Simulation summary

| Compound | Space group | Case | Functional | Remark | Result | expt. |
|---|---|---|---|---|---|---|
| ZrTi3N4 | Cmmm | - | r2SCAN meta-GGA | - | ρa(300 K) 21 μΩ cm; ρ (I ∥ b) at 300 K 20 μΩ cm; electrical resistivity along the c axis at 300 K 22 μΩ cm | - |
| monoclinic Ca6PoSe5 | C2/m | - | r2SCAN+rVV10 | - | E_hull 27 meV atom⁻¹; cohesive energy (E_coh) 4.63 eV atom⁻¹; volumetric mass density 4.30 g/cm^3; ΔEf with SOC -2.172 eV atom⁻¹ | - |
| orthorhombic LaYO3 | Ibca | - | r2SCAN meta-GGA | - | modulus of rigidity 52 GPa; Young's modulus E 139 GPa | - |
| amorphous Se64As36 | - | - | r2SCAN meta-GGA | a learned potential made the glass | static dielectric constant 10.134 | - |
| rutile TiO2 | P42/mnm | Pd on Ti's site | HSE06 hybrid DFT | further charges may be stable | zero-phonon line energy E_ZPL for capture of a hole by the defect with charge -1 1.92 eV; relaxation energy for hole capture in charge state -1 0.96 eV; average phonon energy for hole capture in charge state -1 80 meV; lower-bound estimate of the Huang–Rhys parameter S for hole trapping in charge state -1 12.1; classical barrier for nonradiative hole capture in charge state -1 0.24 eV; peak emission energy Eem for hole capture at charge -1 (if radiative) 0.95 eV | - |
| antiperovskite Na3SeH | - | - | HSE06 hybrid DFT | - | volumetric mass density 2.690 g/cm^3; average nearest-neighbor distance ⟨dNN⟩ 2.444 Å; lattice constant a 4.513 Å; avg. NN distance at the Na site (2 neighbors) 2.257 Å | a = 4.559 Å (cubic antiperovskite, 300 K, synchrotron powder XRD) |
| monoclinic PbAcCuS3 | P21/m | - | r2SCAN+rVV10 | - | electron band mass 0.95 m₀ | - |
| Fm-3m Cu(111) on Fd-3m Ag2MoO4(110) | - | - | r2SCAN+rVV10 | this method failed a lab check: work of separation | work of separation per unit area 1.62 J m⁻² | - |
| Fr2KTmCl6 | Fm-3m | - | r2SCAN+rVV10 | - | me* (DOS) 0.38 m₀; Nc at 300 K 5.9e+18 cm^-3; energy of the next conduction band above the lowest one 0.18 eV; hole mass 3.2 m₀; DOS effective mass m*_DOS (holes) 11 m₀; hole effective density of states (Nv) at 300 K 9.4e+20 cm^-3 | - |
| triclinic CsSiS3 | P-1 | in the unit cell of CsSiSe3 | PET-OMat-S+D3(BJ) (machine-learned potential) | without LO-TO splitting | top zone-centre optical mode 642 1/cm | - |
| SrBiO3 | R-3c | - | r2SCAN + SOC | The undoped crystal's own electrons and holes change the coefficient by 10 μV/K or more up to 10²¹ per cm³ at 300 K, up to 10²¹ at 600 K and up to 10²¹ at 900 K, and the second set's often at heavier doping and lower temperature too. Those values hang on the overlap, and on giving electrons and holes the same relaxation time. r2SCAN can close a real gap. HSE06 gives these bands no gap | 300 K intrinsic carrier concentration 9.3e+20 cm^-3; 600 K intrinsic carrier concentration 9.9e+20 cm^-3; 900 K intrinsic carrier concentration 1.1e+21 cm^-3 | - |
| orthorhombic MgCuZn2 | Cmmm | - | HSE06 hybrid DFT | doubtful: it includes the strain energy of another functional's geometry | E_f 0.0 eV atom⁻¹ | - |
| monoclinic KSnF3 | P21/m | - | DD-r2SCANH | - | computed electronic band gap 6.3 eV | - |
| CaIr2SiP | I4mm | on the lattice of CaCo2SiP | r2SCAN meta-GGA | - | average nearest-neighbor distance ⟨dNN⟩ 2.409 Å; avg. NN distance at the Ir site (4 neighbors) 2.311 Å | - |
| triclinic CaSi2B2O8 | P-1 | free holes | r2SCAN + SOC | - | Seebeck coefficient S at T = 300 K and doping concentration 1e+18 cm⁻³ 659 uV/K; Seebeck coefficient S at T = 300 K and doping concentration 1e+19 cm⁻³ 461 uV/K; Seebeck coefficient S at T = 300 K and doping concentration 1e+20 cm⁻³ 263 uV/K; Seebeck coefficient S at T = 300 K and doping concentration 1e+21 cm⁻³ 80 uV/K | - |
| amorphous HfO2-ZrO2-SrO (40 mol% ZrO2 and 9 mol% SrO, balance HfO2) | - | - | r2SCAN+rVV10 | a learned potential made the glass; this method failed its lab check; its conductivities tend to be low | Allen–Feldman (AF) thermal conductivity at T = 300 K 0.852 W/(m·K); thermal diffusivity D at T = 300 K 0.348 mm²/s | - |
| orthorhombic NaLa2AlS5 | Cmc21 | - | r2SCAN meta-GGA | - | E_f -2.0 eV atom⁻¹ | - |
| NbAuMg | P63/mmc | - | PET-MAD-S 1.6 (machine-learned potential) | - | cell volume per atom 18 Å^3/atom | - |
| tetragonal La6MgCu | I4/mmm | - | r2SCAN meta-GGA | - | E_f 0.0 eV atom⁻¹ | - |
| orthorhombic RbAgCu2Br4 | I222 | - | r2SCAN+rVV10 | - | energy offset between the first and second valence bands 0.69 eV | - |
| orthorhombic Ca2Au3In4Ge2 | Cmmm | - | r2SCAN meta-GGA | - | calcium 3d density of states at the Fermi energy per eV per calcium atom 0.32; gold 5d density of states at the Fermi energy per eV per gold atom 0.070; indium 5s density of states at the Fermi energy per eV per indium atom 0.055; indium 5p density of states at the Fermi energy per eV per indium atom 0.37; germanium 4s density of states at the Fermi energy per eV per germanium atom 0.062; germanium 4p density of states at the Fermi energy per eV per germanium atom 0.41 | - |
| trigonal SrMg2S3 | P-3m1 | magnesium antisite on the strontium site, optimal growth conditions for forming the defect | r2SCAN with HSE06 band edges | - | ΔEf(q = +2) with the Fermi energy at the VBM -0.57 eV; ΔEf(q = +1) with the Fermi energy at the VBM -0.32 eV; ΔEf(q = 0) with the Fermi energy at the VBM -0.01 eV | - |
| monoclinic Nb4Mn5Ge3 | C2/m | - | r2SCAN meta-GGA | - | modulus of rigidity 101 GPa; Young's modulus E 243 GPa | - |
| monoclinic Li5MoO5 | C2/m | - | r2SCAN+U | - | magnetic moment 0.0 Bohr magnetons per atom | - |